Computed values

At the r2SCAN level, manganese gold gallium carbide (Mn₄AuGaC₂) (P6̄m2, No. 187) shows an atomic volume of 11.8 Å^3/atom.
According to r2SCAN+rVV10, Ga₂Se₂Te (R3m, No. 160) has an atomic volume of 23.6 Å^3/atom. Experimentally, Ga2Se2Te (I41md) has a volume of 28.26 Å³/atom (diffraction).
According to r2SCAN, Fe2NiInN (P4/mmm) has an atomic volume of 11.8 Å^3/atom.
According to r2SCAN+rVV10, potassium actinium plutonium telluride (K₄Ac₃PuTe₈) (R3̄m, No. 166) has an atomic volume of 39.8 Å^3/atom.
At the SevenNet-l3i5 (machine-learned potential) level, Ga₃AlNAs₃ (P3m1, No. 156) shows an atomic volume of 20.6 Å^3/atom.
According to EAM (force field), Fe₅CoPt₄ intermetallic (Cmmm, No. 65) has an atomic volume of 12.5 Å^3/atom.
At the r2SCAN level, Ir₂PtAl₃ intermetallic (Cmmm, No. 65) shows an atomic volume of 13.8 Å^3/atom.
At the r2SCAN+rVV10 level, CoNi intermetallic (R3̄m, No. 166) shows an atomic volume of 10.5 Å^3/atom.
According to optPBE-vdW, Ti₃Cu₂ intermetallic (I4/mmm, No. 139) (at 2 GPa) has an atomic volume of 14.8 Å^3/atom.
At the PBEsol level, K₃RbMg₄Bi₄ intermetallic (I4mm, No. 107) shows an atomic volume of 33.6 Å^3/atom.
According to HSEsol, magnesium aluminum selenide (MgAl₂Se₄) (R3̄m, No. 166) has an atomic volume of 24.1 Å^3/atom.
According to r2SCAN+rVV10, radium lanthanum bromide (RaLaBr₄) (C2/c, No. 15) has an atomic volume of 34.8 Å^3/atom.